According to PET-OMAD-S (machine-learned potential), antiperovskite BiNSr3 has a shear modulus (Hill average) of 42.71 GPa, a Young's modulus (Hill average) of 99.27 GPa, an elastic constant C11 of 108.0 GPa, an elastic constant C12 of 19.50 GPa, an elastic constant C44 of 41.72 GPa and a Poisson's ratio (Hill average) of 0.162. At the PET-OMAD-S (machine-learned potential) level, KMg4Na3Sb4 (space group I4mm) shows a shear modulus (Hill average) of 13.65 GPa, a Young's modulus (Hill average) of 34.76 GPa, a highest zone-centre vibration of the computed cell of 283.3 cm⁻¹, an energy of mixing from NaMgSb and KMgSb in the P4/nmm structure of 8.470 meV/atom, a Poisson's ratio (Hill average) of 0.273 and a longitudinal speed of sound in a polycrystal of 3.581 km/s. According to PET-OMat-S (machine-learned potential), Al2NbTi (space group I4/mmm) has a shear modulus (Hill average) of 67.12 GPa, a Young's modulus (Hill average) of 171.6 GPa, an elastic constant C11 of 177.6 GPa, an elastic constant C12 of 135.8 GPa, an elastic constant C13 of 88.12 GPa and an elastic constant C33 of 184.1 GPa. At the PBE level, rock-salt SeSr shows a shear modulus (Hill average) of 27.20 GPa, a Young's modulus (Hill average) of 66.93 GPa, an elastic constant C11 of 93.72 GPa, an elastic constant C12 of 15.20 GPa, an elastic constant C44 of 21.19 GPa and a Poisson's ratio (Hill average) of 0.230. According to PET-MAD-S 1.6 (machine-learned potential), In2BiSbTe4 (space group C2/m) has a shear modulus (Hill average) of 15.49 GPa, a Young's modulus (Hill average) of 39.85 GPa, a Poisson's ratio (Hill average) of 0.287, a longitudinal speed of sound in a polycrystal of 2.780 km/s, a transverse speed of sound in a polycrystal of 1.520 km/s and an elastic Debye temperature of 157.1 K. At the PBEsol level, antifluorite Mg2Si shows a shear modulus (Hill average) of 46.90 GPa, a Young's modulus (Hill average) of 110.3 GPa, an elastic constant C11 of 119.7 GPa, an elastic constant C12 of 25.22 GPa, an elastic constant C44 of 46.68 GPa and a Poisson's ratio (Hill average) of 0.176. Experiment gives it a shear modulus of 47.6 GPa (single crystal, isotropic average of measured single-crystal elastic constants), a Young's modulus of 120 GPa (antifluorite), a C11 of 121 GPa, a C12 of 22 GPa, a C44 of 46.4 GPa (300 K) and a Poisson's ratio of 0.18. According to PET-OMAD-S (machine-learned potential), Ag2ZnZr (space group Fm-3m) has a shear modulus (Hill average) of 21.33 GPa, a Young's modulus (Hill average) of 60.28 GPa, an elastic constant C11 of 124.9 GPa, an elastic constant C12 of 111.3 GPa, an elastic constant C44 of 43.56 GPa and a Poisson's ratio (Hill average) of 0.413. According to PET-OMAD-S (machine-learned potential), ordered Hf0.25Ti0.75C (space group Pm-3m) has a shear modulus (Hill average) of 145.5 GPa, a Young's modulus (Hill average) of 357.6 GPa, a highest zone-centre vibration of the computed cell of 659.0 cm⁻¹, an energy of mixing from TiC and HfC in the Fm-3m structure of 54.97 meV/atom, a Poisson's ratio (Hill average) of 0.229 and a longitudinal speed of sound in a polycrystal of 7.551 km/s. At the PBE level, rock-salt INa shows a shear modulus (Hill average) of 8.36 GPa, a Young's modulus (Hill average) of 21.19 GPa, an elastic constant C11 of 29.68 GPa, an elastic constant C12 of 7.92 GPa and an elastic constant C44 of 7.00 GPa. As measured, INa (Fm-3m) has a shear modulus of 8.4 GPa, a Young's modulus of 22 GPa, a C11 of 30.1 GPa (single crystal), a C12 of 8.8 GPa (295 K) and a C44 of 7.33 GPa (single crystal, 300 K). At the PET-OMAD-S (machine-learned potential) level, ordered In0.5Ga0.5P (space group P3m1) shows a shear modulus (Hill average) of 34.54 GPa, a Young's modulus (Hill average) of 88.88 GPa, an elastic constant C11 of 114.9 GPa, an elastic constant C12 of 49.76 GPa, an elastic constant C13 of 36.87 GPa and an elastic constant C33 of 149.2 GPa. According to PET-OMAD-S (machine-learned potential), antifluorite Na2O has a shear modulus (Hill average) of 29.85 GPa, a Young's modulus (Hill average) of 74.45 GPa, an elastic constant C11 of 105.7 GPa, an elastic constant C12 of 20.82 GPa, an elastic constant C44 of 23.51 GPa and a Poisson's ratio (Hill average) of 0.247. According to rev-vdW-DF2, BN (space group Fmm2) (+3% biaxial strain parallel to (010)) has a shear modulus (Hill average) of 94.29 GPa, a Young's modulus (Hill average) of 216.7 GPa, an energy relative to the unstrained cell of 49.66 meV/atom, a mean in-plane stress, positive in tension of 27.63 GPa and a Poisson's ratio (Hill average) of 0.149. In the lab, unstrained BN (cubic (c-BN), F-43m) shows a shear modulus of 405 GPa. In the lab, unstrained BN (cubic, F-43m) shows a Poisson's ratio of 0.15. In the lab, unstrained BN (α, P63/mmc) shows a Young's modulus of 84.83 GPa (ceramic, 298 K, hot-pressed, parallel to pressing direction).